{"compound": "filled β-cristobalite-type CsTaN2", "space_group": "Fd-3m", "measured": "band gap 2.2 eV (powder, diffuse reflectance)", "method": "optB88-vdW", "computed E_gap [eV]": 2.07}
{"compound": "C4H6O7Sr", "space_group": "P2_1", "method": "r²SCAN", "NLO coefficient d_powder [pm/V]": 0.31, "maximum second-order NLO coefficient d for co-polarized fundamental and SH waves [pm/V]": 0.51, "Miller coefficient [pm/V]": 0.099}
{"compound": "YPtGa6", "space_group": "P4/mmm", "method": "r²SCAN", "mean atoms-in-molecules (AIM) charge on Y [e]": 1.68, "mean atoms-in-molecules (AIM) charge on Pt [e]": -1.41, "mean atoms-in-molecules (AIM) charge on Ga [e]": -0.05}
{"compound": "La3Y4Te8", "space_group": "C2/m", "method": "r²SCAN+rVV10", "formation energy [eV/atom]": -1.71}